Simulation summary

Compound; Space group; Case; Functional; Remark; Result; expt.
TaV2Se2S4; #156; -; r²SCAN+SOC; -; "magnetic anisotropy constant K -6.17 MJ/m³; magnetic anisotropy energy (MAE) -3.4 meV per magnetic atom"; -
chalcopyrite GaAlAs2; I-42d; -; HSE06+SOC; -; undoped Seebeck coefficient at 900 K -257 μV K⁻¹; -
Bi(0001) deposited on Y2Si2O7(110) (thortveitite structure); -; -; r²SCAN+rVV10; this method failed a lab check: a work of adhesion's change between two substrates; "work of separation W_sep 0.33 J m⁻²; work of adhesion (limited to the metal's work of cohesion) 0.33 J m⁻²; angle of contact 86 deg"; -
15R-carborundum; -; uniaxial strain ∥ [11-20]: -1.6%; Tersoff (force field); -; lowest zone-center optical phonon frequency (negative if imaginary) 177.7 1/cm; -
C10H12N8O4; #15; -; r²SCAN+rVV10; -; "average Bader charge of C 0.95 e; average Bader charge of H 0.50 e; average Bader charge of O -1.22 e; average Bader charge of N -1.33 e"; -
MgMo2O4; #227; start: r²SCAN; G0W0 from r²SCAN; -; "r2SCAN+G0W0 band gap 2.29 eV; minimum spin-conserving direct band gap (r2SCAN+G0W0) 2.29 eV; CBM exchange splitting ΔEex (G₀W₀/r²SCAN) 0.00 eV; exchange splitting of the valence band maximum from G₀W₀ on top of r²SCAN 0.00 eV"; -
V2FeAl; I4/mmm; -; r²SCAN; -; "V 3d PDOS per atom integrated over occupied states 4.0; occupied V 3d band centre relative to EF -1.54 eV; Fe 3d PDOS per atom integrated over occupied states 6.8; occupied Fe 3d band centre relative to EF -2.79 eV; Al 3p PDOS per atom integrated over occupied states 2.7; occupied Al 3p band centre relative to EF -3.05 eV"; -
VIr2Zn; #123; at a pressure of 8 GPa; LDA; -; "electronic density of states near the Fermi level (within about 0.2 eV) 0.712 states/eV per atom; mean carrier speed at the Fermi energy 5.263 10⁵ m/s"; -
Hg2ZnO3; #36; -; r²SCAN+SOC; The undoped crystal's own electrons and holes change the coefficient by 10 μV/K or more up to 10²⁰ per cm³ at 300 K, up to 10²⁰ at 600 K and up to 10²¹ at 900 K, and the second set's often at heavier doping and lower temperature too. Those values, of which some even have their sign reversed, hang on the gap, and on giving electrons and holes the same relaxation time. r2SCAN usually makes a gap too narrow. HSE06 gives these bands a gap of 0.08 eV; "intrinsic carrier density at 300 K 1.1e+19 cm^-3; intrinsic carrier density at 600 K 4.9e+19 cm^-3; intrinsic carrier density at 900 K 1e+20 cm^-3"; -
BaTiV2O8; #12; As substitutional on O (site 1 of 3), 1-in-32 replacement; PBEsol; doubtful: the moment doesn't fit the electron count, so bands are partly filled on this k-mesh; "total magnetic moment per cell 0.666 Bohr magnetons; largest on-site spin moment 0.085 Bohr magnetons"; -
Y3PdAg2; #123; -; r²SCAN; -; electronic density of states near the Fermi level (within about 0.4 eV) 0.669 states/eV per atom; -
cubic CoSi(100)/hexagonal CaAgAs(10-10) interface; -; -; r²SCAN+rVV10; this method failed a lab check: work of separation; work of separation W_sep 1.98 J m⁻²; -
Lu3NbO7; #14; temperature: 300; Boltzmann equation in PET-MAD, on a structure that the potential relaxed and DFT didn't; -; "mean lattice thermal conductivity κL at 300 K (BTE, machine learning potential) 2.19 W/(m·K); largest eigenvalue of the κl tensor at 300 K (MLIP + BTE) 2.88 W/(m·K); min. principal κL (300 K, BTE, MLIP) 1.53 W/(m·K); κL,max/κL,min at 300 K (MLIP, BTE) 1.88; directionally averaged lattice thermal conductivity κL of the isotopically pure crystal at 300 K from the phonon BTE with an ML potential 2.20 W/(m·K); average phonon broadening relative to mode frequency at 300 K from the BTE with a machine-learning force field 2.88 %"; -
B2 ScZn; #221; -; r²SCAN; -; atomic volume 18.5 Å³/atom; volume 18.80 Å³/atom (diffraction)
AgCu2NbSe4; #111; interstitial H atom; r²SCAN+rVV10 with HSE06 band edges; -; "trap level Et − Ev (+/0) 0.90 eV; trap depth Ec − Et (+/0) 1.12 eV; trap level Et − Ev (0/-) 1.25 eV; trap depth Ec − Et (0/-) 0.77 eV"; -
Y2Ag2Ge3; #63; -; r²SCAN; -; E_f -0.57 eV atom⁻¹; -
ZrPd5P; #123; -; r²SCAN; -; "Zr 4d PDOS per atom integrated over occupied states 2.7; occupied Zr 4d band centre relative to EF -3.65 eV; Pd 4d PDOS per atom integrated over occupied states 9.2; occupied Pd 4d band centre relative to EF -3.83 eV; P 3p PDOS per atom integrated over occupied states 3.6; occupied P 3p band centre relative to EF -5.36 eV"; -
Sr2SeI2; #164; at the lattice parameters of Sr2TeI2; rVV10; without LO-TO splitting; ω_max(Γ) 148 1/cm; -
barium hexafluoroplumbate(IV); #166; -; r²SCAN+SOC; -; atomic volume 15.8 Å³/atom; volume 15.08 Å³/atom (diffraction)
Ba2Cu2P2Te2O13; #15; -; HSE06; -; "computed lowest direct bandgap 3.97 eV; computed electronic band gap Eg with SOC included 3.80 eV"; -
Zr4GeC2S; #187; -; r²SCAN; -; electronic density of states near the Fermi level (within about 0.2 eV) 0.361 states/eV per atom; -
LaCo4B; P6/mmm; -; r²SCAN; -; "elastic shear modulus 61 GPa; modulus of elasticity in tension 160 GPa"; -
Pr2(C2O4)3·6H2O; #14; -; r²SCAN+rVV10 shifted to the HSE06 gap; -; "refractive index in the long-wavelength limit 1.60; ε_inf 2.56; refractive index n (λ = 589 nm) 1.62; optical birefringence (λ → ∞) 0.112; birefringence (λ = 589 nm) 0.119; νd 52"; -
BaCu2S2; #62; Cu 2p3/2 core level; HSE06; -; binding energy EB (E_VBM = 0) 930.02 eV; -